First-principles data

In the lab, RbI (Fm-3m) shows a volume of 49.21 Å³/atom (diffraction). rock-salt RbI (space group Fm-3m) was studied in DFT (PBEsol), where its cell volume per atom equals 49 Å³/atom.
Measurements on SrAu2Si2 (I4/mmm) find a volume of 19.36 Å³/atom (diffraction). SrAu2Si2 (space group I4/mmm) was studied in DFT (PBE), where its cell volume per atom equals 20 Å³/atom.